DFT results

crystal  symmetry  system  method  remark  result  experiment
SrAu4Zn2Al  R-3m  -  r2SCAN  -  Vzz(Sr) -0.64 ×10²¹ V/m²; Sr quadrupolar asymmetry parameter ηQ 0.00; magnitude of the Sr quadrupole coupling constant 4.75 MHz; Sr NQR frequency ν_NQR (highest line) 0.791 MHz; Vzz(Zn) 4.07 ×10²¹ V/m²; Zn quadrupolar asymmetry parameter ηQ 0.00  -
GaHgSbTe  No. 160  -  PET-MAD-S 1.6 (machine-learned potential)  without LO-TO splitting  top zone-centre optical mode 204 1/cm  -
GaSb  P42/mnm  -  SevenNet-0 (machine-learned potential)  -  V/N 32 Å^3/atom  -
Sr2ScAlS5  Cmc21  -  r2SCAN  -  Froehlich coupling parameter of the electron polaron 2.10; e⁻ polaron binding energy 74 meV; polaron effective mass m*p (electron) 1.0 m₀; Fröhlich α (holes) 2.78; hole-polaron binding energy Eb 100 meV  -
Bi2CsCuS4  No. 36  -  r²SCAN+rVV10  -  compression modulus 31 GPa  -
LiNbO3-type NiO3Ti  -  -  r²SCAN+U  -  shortest Ti–O bond length 1.86 Å; shortest Ni–O bond length 2.04 Å  -
Co3Ir3Nb2  No. 6  -  r2SCAN  -  V/N 14 Å^3/atom  -
Co3Ge2Zn2  -  (0001)-oriented film, about 13 Å thick (on the ordered crystal's own axes), with Ag for the outermost Zn  PBEsol  -  WF 4.0 eV  -
Al2Ru3Ta  No. 123  -  optB88-vdW  -  density of states within about 0.4 eV of the Fermi energy 0.407 states/eV per atom  -
CaBeSi2As4  I-4  -  r2SCAN  -  shear modulus μ 14 GPa; Young's modulus 40 GPa  -
MoS3  No. 74  -2% biaxial strain in the (001) plane  r2SCAN  -  wavenumber of the lowest-lying optical phonon at the Brillouin zone centre (negative if imaginary) -203.4 1/cm  -
GaPtRuSc  No. 216  -  r2SCAN  -  imaginary part of the interband dielectric function at 0.5 eV 44; imaginary part of the interband dielectric function at 0.75 eV 44; imaginary part of the interband dielectric function at 1 eV 40; imaginary part of the interband dielectric function at 1.25 eV 32; imaginary part of the interband dielectric function at 1.5 eV 27; imaginary part of the interband dielectric function at 2 eV 16  -
BaO8S2V  No. 148  at 300 K  r²SCAN+U  -  third-order anharmonic force in classically sampled thermal configurations as a percent of the harmonic force 13; % of heat-carrying phonon scattering from 4ph processes 11; percentage of lattice thermal conductivity from wave-like tunnelling 8  -
AlB2-type B2Cr  No. 191  -  MACE-MPA-0 (machine-learned potential)  -  wavenumber of the lowest-lying optical phonon at the Brillouin zone centre (negative if imaginary) 372.6 1/cm  -
ordered InAs0.5P0.5  No. 122  point defect As_P, in the growth that favours it most  r²SCAN+rVV10 with HSE06 band edges  -  defect formation energy E^f for a mid-gap Fermi level -0.01 eV  -
K2MoO8PSm  No. 73  -  r2SCAN  -  V/N 16 Å^3/atom  volume 16.41 Å³/atom (298 K, diffraction)